r2SCAN predicts that Ba2SrAu3 (space group #164) has a dNN(Ba–Au) of 3.34 Å and a dNN(Sr–Au) of 3.36 Å.
r2SCAN predicts that diffusion of interstitial W in Ge (+1 charge state, unpaired electrons: 1) (remark: The search reached its limit of time before it had tried every likely hop, so a lower path is likelier than usual; If the spin changes on the way, to 3 unpaired electrons, the barrier in r2SCAN in the smaller cell could be as low as 0.66 eV) has a 3D migration energy barrier Em of 1.04 eV.
r2SCAN gives CdBi2O6 (space group #12) (remark: doubtful: the average over energy may be far from the value at the Fermi level itself, and can even change the other way) an average DOS within approximately ±0.2 eV of the Fermi level of 0.298 states/eV per atom.
LDA gives Al2CoCu2 (space group I4/mmm) a magnetic moment per atom of 0.04 μB/atom.
r2SCAN+rVV10 predicts that CoAl2Ta3O6F12 (space group P-3) (no spin) has a computed Eg^dir of 2.16 eV.
PET-MAD-S 1.6 (machine-learned potential) gives delta-WC a mean atomic volume of 10.5 Å^3/atom. As measured, it has a volume of 10.32 Å³/atom (diffraction).
HSE12+SOC predicts that HgAl2 (space group #225) (constrained to the AuAl2 lattice) has a lowest zone-centre optic mode frequency (negative when imaginary) of 254.9 cm^-1.
HSE06 gives ordered Hg0.5Zn0.5S (space group #31) a computed Eg^dir of 1.48 eV, a computed band-gap energy (incl. SOC) of 1.48 eV and a computed smallest direct gap including spin–orbit coupling (SOC) of 1.48 eV.
AM05 predicts that VMoNi8 (space group #83) has an average DOS within approximately ±0.2 eV of the Fermi level of 1.185 states/eV per atom.
r2SCAN+U gives marokite (CaMn2O4) an RMS atomic displacement (Ca, a axis, 298 K) of 0.065 Å, a square root of the b-axis mean-square displacement of Ca at 298 K of 0.075 Å, a root-mean-square displacement of calcium along the c axis at 298 K of 0.080 Å, an RMS atomic displacement (Mn, a axis, 298 K) of 0.080 Å, a square root of the b-axis mean-square displacement of Mn at 298 K of 0.068 Å and a root-mean-square displacement of manganese along the c axis at 298 K of 0.059 Å.
r2SCAN+rVV10 with HSE06 band edges predicts that Te_Hg in Hg2ZnTe3 (space group #9) (4a site at (0, 0.08, 0)) has a double donor level (2+/+) above Ev of 0.04 eV, a double donor level (2+/+) below Ec of 0.62 eV, a donor level (+/0) above Ev of 0.27 eV and a donor level (+/0) below Ec of 0.39 eV.
r2SCAN predicts that VCo6Zn5 (space group #65) has an electronic DOS at the Fermi energy of 0.47 per eV per atom.
HSE06 predicts that Bi4FeS7 (space group C2/m) has a computed energy band gap of 1.77 eV.
r2SCAN predicts that La7Bi (space group #225) has a principal component of the electric field gradient at the bismuth site of 0.00 ×10²¹ V/m².
r2SCAN+rVV10 gives the cubic CeO2(110)/monoclinic Zn2V2O7(021) interface an ideal work of separation of 1.14 J/m2, a shortest film–substrate distance of 2.00 Å and an interface dipole Δ of -2.88 eV.
LDA predicts that Zr5Pb3Sb (space group #193) has an average DOS within approximately ±0.4 eV of the Fermi level of 0.532 states/eV per atom.
r2SCAN predicts that Zn3FeCr8S16 (space group #160) has an energy above the convex hull of 0.0 meV atom⁻¹, a cohesive energy of the solid of 4.05 eV/atom and a calculated density of 3.94 g/cm³.
r2SCAN+rVV10 gives Sr3SbCl3 (space group #221) a formation enthalpy of -2.26 eV/atom.
r2SCAN+rVV10 predicts that C30H24CuN6O10S2 (space group #2) has a Cu local moment of 0.65 μ_B.
r2SCAN+rVV10 gives Sr9Sb2Te6 (space group #115) a calculated density of 4.65 g/cm³, an energy relative to competing phases of 40 meV atom⁻¹ and a cohesive energy of the solid of 4.01 eV/atom.
HSE06 predicts that Ba2NiSbO6 (space group #225) has a computed energy band gap of 0.00 eV.
WC predicts that MoTa2Nb4 (space group #12) (under 9 GPa) has a computed energy band gap of 0.00 eV.
r2SCAN + SOC predicts that holes in the valence band of KSn2(PO4)3 (space group #148) (remark: The holes are so heavy that they may hop rather than move in bands, which the calculation assumes) has a 900 K Seebeck coefficient when doped to 1e+18 carriers per cubic centimeter of 872 μV/K, a 900 K Seebeck coefficient when doped to 1e+19 carriers per cubic centimeter of 674 μV/K, a 900 K Seebeck coefficient when doped to 1e+20 carriers per cubic centimeter of 476 μV/K and a 900 K Seebeck coefficient when doped to 1e+21 carriers per cubic centimeter of 279 μV/K.
PBEsol gives neutral V_Zn in Zn2Si3O8 (space group #12) (26-atom supercell, elemental reference states) a ΔEf of 4.82 eV.
r2SCAN+rVV10 predicts that Na3InCl6 (space group P-31c) has a modulus of elasticity in shear of 9.0 GPa, a Young's modulus of 24.0 GPa, a Poisson's ratio ν of 0.33, a calculated density of 2.65 g/cm³, an incompressibility K of 23.0 GPa and a universal elastic anisotropy index of 0.16.
r2SCAN gives Sr2CoOsO6 (space group I4/m) a formation enthalpy of -2.08 eV/atom.
r2SCAN predicts that Nb9Te2S3 (space group #11) has a PDOS(EF) of niobium 4d orbitals per eV per atom of Nb of 0.63, a PDOS(EF) of tellurium 5s orbitals per eV per atom of Te of 0.012, a PDOS(EF) of tellurium 5p orbitals per eV per atom of Te of 0.18 and a PDOS(EF) of sulfur 3p orbitals per eV per atom of S of 0.085.
r2SCAN+rVV10 predicts that TiSnS4 (space group C2/m) has a layer exfoliation energy of 17.5 meV/Å², an E_exf per atom of 64 meV atom⁻¹ and an exfoliation energy for a more favorable stacking order of 17.8 meV/Å².
r2SCAN+rVV10 with HSE06 band edges predicts that tetragonal MgF2(100) covered by tetragonal HfO2(100), coincidence cell 2 has a valence band step from the substrate to the film of 3.45 eV and a conduction band step from the substrate to the film of 0.121 eV.
r2SCAN predicts that NiAu4Zn5 (space group #123) has a C11 of 149 GPa, a C12 of 140 GPa, a C13 of 135 GPa, a C33 of 152 GPa, a C44 of 57.5 GPa and a C66 of 61.2 GPa.
r2SCAN gives La2SiO4Te (space group Pbcm) a modulus of elasticity in shear of 47.9 GPa, a Young's modulus of 125 GPa, a Poisson's ratio ν of 0.31, a calculated density of 6.12 g/cm³, an incompressibility K of 108 GPa and a universal elastic anisotropy index of 0.16.
r2SCAN predicts that Ag4CuF5 (space group #87) has an electronic DOS at the Fermi energy of 0.17 per eV per atom.